DFT results

- orthorhombic BaPu2Se4 [Cmcm, No. 63]: r²SCAN+rVV10 volume per atom 30.4 Å^3/atom
- trigonal FePtGaO6 [P-31c, No. 163]: r²SCAN+U shear modulus 82.9 GPa, modulus of elasticity 216 GPa, Poisson's ratio 0.30, calculated density 7.39 g cm⁻³, modulus of hydrostatic compression 178 GPa, universal anisotropic index 0.33
- trigonal Fe12CN2(2-1-12) surface [P312, No. 149]: r²SCAN γ_surf 1.85 J m-2
- tetragonal AgAlSiSe4 [I-4, No. 82]: r²SCAN+rVV10 in-plane (ab) hole effective mass 0.94 m_0, mh* (∥ c) 1.6 m_0
- triclinic LiGeTe2 [P-1, No. 2]: r²SCAN+rVV10 volume per atom 28.5 Å^3/atom
- orthorhombic K2AgSb [Cmcm, No. 63], Zn(Ag), 1-in-8 replacement: HSE06 (remark: doubtful: it includes the strain energy of another functional's geometry) substitutional energy 1.00 eV
- ZrSe2/ZrS2 heterobilayer: r²SCAN+rVV10 binding energy Eb 13.7 meV/Å^2, interlayer distance 3.33 Å, interface dipole -0.0156 eV
- monoclinic Y2SnTe4 [C2/m, No. 12]: HSE06 effective mass of electrons 0.28 m_0
- tetragonal Rb2CaCrCl6 [I4/mmm, No. 139]: r²SCAN+U+rVV10 energy above hull (E_hull) 21 meV atom⁻¹, calculated density 2.87 g cm⁻³
- hexagonal DyAgSi [P-62m, No. 189]: r²SCAN reflectivity (450 nm) 48 %, reflectivity (550 nm) 46 %, reflectivity (633 nm) 46 %, reflectivity (650 nm) 47 %
- B-type pentoxide-structured Ta2O5(111)/Tl(0001) interface: r²SCAN+rVV10 with HSE06 band edges ΦBn 0.79 eV
- Hf2ON2 [I4/mmm], (101) surface, ending in N over Hf, from the bulk band edges: HSE06 E_vac − E_VBM 5.64 eV
- MgHgSe2 [Pmn21]: a photovoltaic cell's simulation (drift-diffusion, with HSE06's gap and AMSET on r²SCAN's bands) optical-to-electrical conversion efficiency under 450 nm laser irradiation 27.2 %, FF (laser, λ = 450 nm) 83 %, short-circuit current per unit incident power under 450 nm laser illumination 346 mA/W, open-circuit voltage under 450 nm laser illumination 0.95 V
- tetragonal Sr3Cu2Sc2O5S2(101) surface [I4/mmm, No. 139], half a layer of Sr termination above O: r²SCAN γ_surf 0.95 J m-2
- tetragonal YRu2GeSi [I4mm, No. 107], biaxial ε∥ = +2%, (001) plane: r²SCAN lowest zone-center optical phonon frequency (negative if imaginary) 122.1 1/cm
- monoclinic Y6Sb5Te [C2/m, No. 12]: r²SCAN+rVV10 mean Bader basin volume V_Bader of Y 16.8 Å³, mean Bader basin volume V_Bader of Sb 42.2 Å³, mean Bader basin volume V_Bader of Te 41.3 Å³
- cubic YSe(100) grown on cubic AgBr(100): r²SCAN+rVV10 shortest film–substrate distance 2.87 Å, interface dipole -1.16 eV
- orthorhombic Mg3CuGa2 [Pnma, No. 62]: r²SCAN density of states at the Fermi level 0.27 per eV per atom
- orthorhombic Y6Cu2Au [Immm, No. 71]: r²SCAN density of states at the Fermi level 0.81 per eV per atom
- tetragonal PuPt2In7 [I4/mmm, No. 139]: r²SCAN (remark: metallic, and in good metals electrons carry most of the heat) Pugh ratio (K/G) 2.29, longitudinal wave speed cL 3.41 km s⁻¹, shear wave velocity 1.79 km s⁻¹, average sound velocity 2.00 km s⁻¹, Debye temperature TD 208 K, lower limit of lattice thermal conductivity 0.47 W/(m·K); vs measured: Debye temperature 174 K (from a fit between 7 and 13 K, from the heat capacity, on a single crystal)
- NiIr3 [I4/mmm]: r²SCAN+rVV10 ΔEf 0.01 eV per atom
- Mg6PtAg [I4/mmm]: HSE06 lowest zone-center optical phonon frequency (negative if imaginary) 51.04 1/cm
- tetragonal InNbO4 [I-4m2, No. 119]: DD-r²SCANH theoretical direct band gap 4.412 eV
- orthorhombic RbLuZnO3 [Cmcm, No. 63]: r²SCAN electron effective mass along c 0.36 m_0, effective mass of electrons along the crystallographic a axis 0.38 m_0, b-axis electron effective mass 0.43 m_0
- amorphous In-Ga-Si-O (cation ratio In:Ga:Si = 88:6:6): r²SCAN+rVV10 (remark: a learned potential made the glass) minimum thermal conductivity at room temperature (Cahill-Pohl model) 0.88 W/(m·K), Cahill–Pohl κ_min(T → ∞) 0.98 W/(m·K), P-wave velocity VP 4.90 km s⁻¹, transverse speed of sound 2.48 km s⁻¹
- Ni6Cu5Zn [Immm]: r²SCAN occupation n_3d per Ni atom 9.0, EF-referenced center of mass of the occupied Ni 3d partial DOS -1.48 eV, occupation n_3d per Cu atom 9.7, EF-referenced center of mass of the occupied Cu 3d partial DOS -2.95 eV, occupation n_3d per Zn atom 10, EF-referenced center of mass of the occupied Zn 3d partial DOS -7.30 eV
- Se [C2221], electrons: r²SCAN+SOC peak thermoelectric power factor per relaxation time at room temperature 20 ×10¹⁰ W/(m K² s), peak thermoelectric power factor per relaxation time at 600 K 55 ×10¹⁰ W/(m K² s), peak thermoelectric power factor per relaxation time at 900 K 88 ×10¹⁰ W/(m K² s)
- Mo2P [P21/m]: r²SCAN occupation n_4d per Mo atom 5.3, EF-referenced center of mass of the occupied Mo 4d partial DOS -2.97 eV, occupation n_3p per P atom 3.3, EF-referenced center of mass of the occupied P 3p partial DOS -5.28 eV
- tetragonal Ce2PdIn8 [P4/mmm, No. 123], pressure: 2 GPa: PET-OMat-S (machine-learned potential) volume per atom 24.3 Å^3/atom
- rhombohedral Cs2Sr(SeO3)2 [R-3m, No. 166]: r²SCAN magnitude of the O quadrupole coupling constant 8.39 MHz, highest O NQR frequency 2.51 MHz
- orthorhombic Cu3VS2Te2 [Cmm2, No. 35], neutral antisite vanadium on the Te sublattice, 32-site supercell: r²SCAN+D3(BJ) net magnetic moment of the simulation cell (spin only) 5 Bohr magnetons, maximum local spin moment 3.083 Bohr magnetons
- Tl3Ga3SSe5 [Cm]: BEEF-vdW theoretical direct band gap 0.193 eV